Simulation summary

VNi6Rh2 (C2/m) was studied in r2SCAN meta-GGA, where its mean atomic volume equals 11.5 A^3/atom. monoclinic Au2CsK3Sb2 (Pm) was studied in r2SCAN meta-GGA, where its mean atomic volume equals 36.3 A^3/atom. LiGaSe2 (I-42d) was studied in r²SCAN+rVV10, where its mean atomic volume equals 23.0 A^3/atom. When LiGaSe2 (Pna21) is measured, the volume is 22.98 Å³/atom (diffraction). Ga2TiO5 (Cmcm) was studied in r2SCAN meta-GGA, where its mean atomic volume equals 11.2 A^3/atom. tetragonal C2CoLa (P4/nmm) was studied in GGA-PBEsol, where its mean atomic volume equals 12.6 A^3/atom. VPb2 (P6222) was studied in GGA-PBEsol (remark: not the ground state), where its mean atomic volume equals 22.1 A^3/atom. cubic AlCoSi (F-43m) was studied in r2SCAN meta-GGA, where its mean atomic volume equals 13.5 A^3/atom. Within r2SCAN meta-GGA, PtHg (P4/mmm) is found to have a mean atomic volume of 17.6 A^3/atom. As measured, PtHg (P4/mmm) has a volume of 16.88 Å³/atom (diffraction). BaLaAgS3 (Cmcm) was studied in r²SCAN+rVV10, where its mean atomic volume equals 25.9 A^3/atom. monoclinic Si6TaVZr (P2) was studied in r2SCAN meta-GGA, where its mean atomic volume equals 14.5 A^3/atom. triclinic C2H18CoN2O12S2 (P-1) was studied in r²SCAN+U+rVV10, where its mean atomic volume equals 8.3 A^3/atom. Experimentally, it has a volume of 8.62 Å³/atom (293 K, diffraction). Within r2SCAN meta-GGA, rhombohedral B2Fe7La3 (R-3m) is found to have a mean atomic volume of 15.4 A^3/atom. Within revTPSS, cubic perovskite BaIrO3 is found to have a mean atomic volume of 13.0 A^3/atom. In the lab, it shows a volume of 13.79 Å³/atom (diffraction). Within BEEF-vdW, hexagonal AlAuZr (P63/mmc) (uniaxial [11-20] strain of +1.5%) is found to have a mean atomic volume of 18.8 A^3/atom. Sn2Mo2SSe7 (P3m1) was studied in r²SCAN+rVV10, where its mean atomic volume equals 22.7 A^3/atom. monoclinic MgNd2O6Sn (P21/c) was studied in r2SCAN meta-GGA, where its mean atomic volume equals 12.7 A^3/atom. Within r2SCAN meta-GGA, tetragonal BaGaGe2Zn (I-4m2) is found to have a mean atomic volume of 22.4 A^3/atom. orthorhombic MoS8WZr2 (Pmm2) was studied in r²SCAN+D3(BJ), where its mean atomic volume equals 20.0 A^3/atom. Within r2SCAN meta-GGA, tetragonal Pt5WZn4 (P4/mmm) is found to have a mean atomic volume of 14.4 A^3/atom. monoclinic Ag4CaMg (C2/m) was studied in r2SCAN meta-GGA, where its mean atomic volume equals 19.9 A^3/atom. Within GGA-PBE, orthorhombic BaO5Sm2Zn (Pnma) is found to have a mean atomic volume of 14.9 A^3/atom. Measurements on it find a volume of 14.66 Å³/atom (diffraction). Within r2SCAN meta-GGA, tetragonal CuGe2NiSr (I-4m2) is found to have a mean atomic volume of 18.0 A^3/atom. Within r2SCAN meta-GGA, orthorhombic Ag9La3Pd2 (Immm) is found to have a mean atomic volume of 21.5 A^3/atom. rhombohedral CaNi2O6Ru (R3) was studied in r²SCAN+U, where its mean atomic volume equals 10.9 A^3/atom.